Calculated properties

Q: What does r2SCAN give for monoclinic BaAg2MnO6 in P21?
A: The cell volume per atom is 15.0 Å³ per atom.

Q: What does HSEsol give for orthorhombic Ca2PdPtGe6 in Amm2?
A: The cell volume per atom is 19.3 Å³ per atom.

Q: What does r2SCAN+rVV10 give for triclinic C12H9NO3 in P-1?
A: The cell volume per atom is 9.8 Å³ per atom.

Task: estimate the r2SCAN result for Ca3Cu2Au9 in Immm.
Answer: cell volume per atom 20.1 Å³ per atom

Q: What does r2SCAN+rVV10 give for monoclinic Hg5Re2O10 in P21/c?
A: The cell volume per atom is 17.1 Å³ per atom.

Task: estimate the MACE-MPA-0 (machine-learned potential) result for tetragonal CoNi2Ga in P4/mmm (under uniaxial strain of -2% in the [001] direction).
Answer: cell volume per atom 11.5 Å³ per atom

Q: What does r2SCAN give for rhombohedral Y3Cu7Al2 in R-3m?
A: The cell volume per atom is 16.2 Å³ per atom.

Task: estimate the rVV10 result for Cs2HgSn3Se8 in P212121.
Answer: cell volume per atom 34.2 Å³ per atom
When Cs2HgSn3Se8 (P212121) is measured, the volume is 33.20 Å³/atom (293 K, diffraction).